| compound | symmetry | case | theory | remark | result | lab value |
|---|---|---|---|---|---|---|
| trivanadium heptoxide | Pmma | - | r²SCAN | - | formation energy from the elements -2.46 eV per atom | V3O7 (C2/c): formation enthalpy = -2327.9 kJ/mol (298 K) |
| ordered PtGeTe<sub>0.5</sub>S<sub>0.5</sub> | P2<sub>1</sub> | under 20 GPa | vdW-DF3-opt2 | - | average volume per atom 16.9 Å3/atom | - |
| NbP<sub>2</sub>S<sub>6</sub> | P1 | - | r2SCAN+rVV10 and HSE06 | - | total (electronic + ionic) dielectric constant 12.7 | - |
| digallium pentatelluride | Cmc2<sub>1</sub> | - | rVV10 | - | Voigt–Reuss–Hill shear modulus 11.87 GPa; Hill-averaged Young's modulus 30.20 GPa; Poisson's ratio (Voigt–Reuss–Hill average) 0.272 | - |
| Gd<sub>4</sub>N<sub>2</sub>Se<sub>3</sub> | C2/m | - | r²SCAN | - | antiferromagnetic transition temperature 10 K; mean-field transition temperature T<sub>MF</sub> 15 K; Weiss temperature -21 K; spin-wave bandwidth 1.4 meV; spin-wave velocity along the fastest direction 0.65 km s⁻¹; magnon velocity (minimum) 0.25 km s⁻¹ | - |
| GeSe (100) [Pnma] on a MoTe<sub>2</sub> (0001) [P6<sub>3</sub>/mmc] substrate | - | - | r2SCAN+rVV10 with HSE06 band edges | - | VBM of GeSe relative to MoTe<sub>2</sub> 0.26 eV; CBM of GeSe relative to MoTe<sub>2</sub> 0.38 eV | - |
| SiC (100) [F-43m] covered by ScGe<sub>2</sub> (010) [Cmcm] | - | - | r2SCAN+rVV10 | - | shortest interatomic distance across the interface 1.95 Å | - |
| niobium diphosphide | C2/m | uniaxially strained by +3.6% along [010] | r²SCAN | - | softest optical mode frequency at q = 0 (negative if unstable) 166.0 1/cm | - |
| NiCo<sub>2</sub>Fe<sub>3</sub>Mn<sub>6</sub> | Cc | - | HSEsol | doubtful: it includes the strain energy of another functional's geometry | configurational energy relative to the ordered Cm structure containing 67% unlike pairs 0.079 meV/atom | - |
| Ga<sub>3</sub>Pt<sub>2</sub>Rh<sub>3</sub> | Immm | - | r²SCAN | - | Ga 4p PDOS per atom integrated over occupied states 2.1; gallium 4p band centre (filled states only, Fermi level at zero) -4.53 eV | - |
| SnGaV | Pnma | - | r²SCAN | - | minimum Ga–Ga interatomic distance 2.55 Å; first-neighbor distance r(V–Ga) 2.60 Å; first-neighbor distance r(V–Sn) 2.83 Å | - |
| rock-salt InP | Fm-3m | - | LDA | - | average volume per atom 19.9 Å3/atom | InP (F-43m): volume = 25.03 Å³/atom (diffraction) |